Calculated properties

hexagonal GeO2
functional: r²SCAN
remark: without LO-TO splitting
highest Γ-point phonon frequency: 944 1/cm
experimental value: highest zone-centre phonon 960 cm⁻¹ (Raman)

tetragonal SI2 in P42nm, No. 102
functional: r²SCAN
remark: without LO-TO splitting
highest Γ-point phonon frequency: 270 1/cm

hexagonal NaCuSi in P63/mmc, No. 194
functional: GGA-PBEsol
remark: without LO-TO splitting
highest Γ-point phonon frequency: 352 1/cm

NaCl-type YSb
functional: GGA-PBEsol
remark: without LO-TO splitting
highest Γ-point phonon frequency: 170 1/cm

WC-type MoP, pressure: 2 GPa
functional: PET-OMAD-S (machine-learned potential)
remark: without LO-TO splitting
highest Γ-point phonon frequency: 406 1/cm
experimental value: MoP (P-6m2) at ambient pressure: highest zone-centre phonon 409 cm⁻¹ (single crystal, Raman at room temperature)

tetragonal NiSi3P4 in I-42m, No. 121
functional: GGA-PBEsol
remark: without LO-TO splitting
highest Γ-point phonon frequency: 500 1/cm

ZrWC in P3m1
functional: GGA-PBEsol
remark: without LO-TO splitting
highest Γ-point phonon frequency: 631 1/cm

cubic LiPdAl2 in Fm-3m, No. 225
functional: LDA
remark: without LO-TO splitting
highest Γ-point phonon frequency: 437 1/cm

trigonal MgBe2As2 in P-3m1, No. 164
functional: LDA
remark: without LO-TO splitting
highest Γ-point phonon frequency: 487 1/cm

cubic Li2AgIn in F-43m, No. 216
functional: GGA-PBEsol
remark: without LO-TO splitting
highest Γ-point phonon frequency: 359 1/cm

B2 RuAl in Pm-3m
functional: r²SCAN
remark: without LO-TO splitting
highest Γ-point phonon frequency: 324 1/cm

monoclinic AuVO3 in C2/m, No. 12
functional: r²SCAN+rVV10
remark: without LO-TO splitting
highest Γ-point phonon frequency: 951 1/cm

BaAuSb in P63/mmc
functional: GGA-PBEsol
remark: without LO-TO splitting
highest Γ-point phonon frequency: 144 1/cm

rhombohedral CaGeO3 in R-3c, No. 167
functional: r²SCAN
remark: without LO-TO splitting
highest Γ-point phonon frequency: 819 1/cm

rock-salt HfN in Fm-3m, No. 225, pressure: 3 GPa
functional: GGA-PBEsol
remark: without LO-TO splitting
highest Γ-point phonon frequency: 521 1/cm

hexagonal close-packed Mg, +0.5% (0001) biaxial strain
functional: GGA-PBE
remark: without LO-TO splitting
highest Γ-point phonon frequency: 266 1/cm
experimental value: unstrained Mg (hcp, P63/mmc): highest zone-centre phonon 7.23 THz (290 K, Γ3+ mode, from force-constant fit to measured phonon data)

tetragonal Ti2MoCN2 in I4/mmm, No. 139
functional: PET-MAD-S 1.6 (machine-learned potential)
remark: without LO-TO splitting
highest Γ-point phonon frequency: 582 1/cm

delafossite CuAlO2 in R-3m, No. 166, +1% (0001) biaxial strain
functional: PET-OMAD-S (machine-learned potential)
remark: without LO-TO splitting
highest Γ-point phonon frequency: 740 1/cm
experimental value: unstrained CuAlO2 (delafossite 3R, R-3m): highest zone-centre phonon 773 cm⁻¹ (powder, 300 K, Raman spectroscopy)

CuPt-ordered In0.5Ga0.5As in R3m, No. 160
functional: PET-OMAD-S (machine-learned potential)
remark: without LO-TO splitting
highest Γ-point phonon frequency: 240 1/cm

wurtzite CdSe in P63mc, No. 186
functional: PET-OMAD-S (machine-learned potential)
remark: without LO-TO splitting
highest Γ-point phonon frequency: 184 1/cm

rhombohedral TiMoVC2 in R3m, No. 160
functional: PET-OMat-S (machine-learned potential)
remark: without LO-TO splitting
highest Γ-point phonon frequency: 671 1/cm

cubic K3P in Fm-3m, No. 225
functional: GGA-PBEsol
remark: without LO-TO splitting
highest Γ-point phonon frequency: 145 1/cm

WNbMo2 in P2/m
functional: r²SCAN
remark: without LO-TO splitting
highest Γ-point phonon frequency: 259 1/cm

rhombohedral TaSiB2 in R-3m, No. 166
functional: GGA-PBEsol
remark: without LO-TO splitting
highest Γ-point phonon frequency: 602 1/cm

gamma-CuBr in F-43m, No. 216, pressure: 1 GPa
functional: GGA-PBEsol
remark: without LO-TO splitting
highest Γ-point phonon frequency: 153 1/cm
experimental value: CuBr (F-43m) at ambient pressure: highest zone-centre phonon 138 cm⁻¹ (single crystal, 80 K, Raman)

hexagonal diamond Si
functional: PET-MAD-S 1.6 (machine-learned potential)
remark: without LO-TO splitting
highest Γ-point phonon frequency: 508 1/cm
experimental value: highest zone-centre phonon 516 cm⁻¹ (4-layer polytype, powder, Raman at room temperature)

B1 CdO
functional: PET-OMAD-S (machine-learned potential)
remark: without LO-TO splitting
highest Γ-point phonon frequency: 263 1/cm
experimental value: highest zone-centre phonon 262 cm⁻¹ (rocksalt, infrared measurements)

monoclinic SmBiNb2O8 in C2, No. 5
functional: r²SCAN
remark: without LO-TO splitting
highest Γ-point phonon frequency: 789 1/cm

monoclinic ordered Zr0.5Ti0.5Se2 in P2/c, No. 13
functional: r²SCAN+rVV10
remark: without LO-TO splitting
highest Γ-point phonon frequency: 286 1/cm

cubic LuPdSb in F-43m, No. 216, in the LuNiSb lattice
functional: GGA-PBEsol
remark: without LO-TO splitting
highest Γ-point phonon frequency: 206 1/cm

rhombohedral Rb7CaLu6F27 in R3, No. 146
functional: r²SCAN
remark: without LO-TO splitting
highest Γ-point phonon frequency: 518 1/cm

marcasite-type RuAs2 in Pnnm
functional: GGA-PBEsol
remark: without LO-TO splitting
highest Γ-point phonon frequency: 306 1/cm